Simulation summary

## NbMnGe (space group P6̄2m, No. 189)
r2SCAN results
volume: 15.4 Å³/atom
expt.: volume = 14.94 Å³/atom (diffraction)

## cubic Rb₂S, +2.25% uniaxial strain along [001]
r2SCAN results
mean electron mass: 0.36 m_e

## Mg₂ZnCl₆ (space group C2/m, No. 12)
HSE06@PBE results
computed smallest direct gap: 6.039 eV

## Mn3Br8 (space group C2/m)
HSE06 results
computed least direct gap: 1.02 eV

## cubic Laves phase SrIr₂, +3% biaxial strain in the (001) plane, other dimensions held
PBEsol results
resistivity times mean free path, ρλ (along c): 11.51 10⁻¹⁶ Ω m²
energy relative to the unstrained cell: 35.12 meV/atom
mean in-plane stress, positive in tension: 9.341 GPa

## TlAu(SeO₄)₂ (space group C2/m, No. 12)
r2SCAN results
change of the mean refractive index with pressure: 47.28 10⁻³ per GPa
largest stress-optic coefficient: 42 per TPa
largest acousto-optic figure of merit for longitudinal sound: 154.29 10⁻¹⁵ s³/kg
largest Brillouin figure n⁷p²/ρv: 1117.3 10⁻⁹ m² s/kg

## CsInTe3 (space group P21/c)
r²SCAN+rVV10 results
mass that the first step takes up as O2: 3.8 %

## Ba₂N (space group R3̄m, No. 166)
r2SCAN results
density: 4.490 g/cm³
mean distance to the nearest neighbour: 2.753 Å
lattice constant a: 4.012 Å
lattice constant c: 22.97 Å
mean distance from the Ba site to its 3 nearest neighbours: 2.753 Å
expt.: a = 4.029, c = 22.425 Å (293 K, diffraction)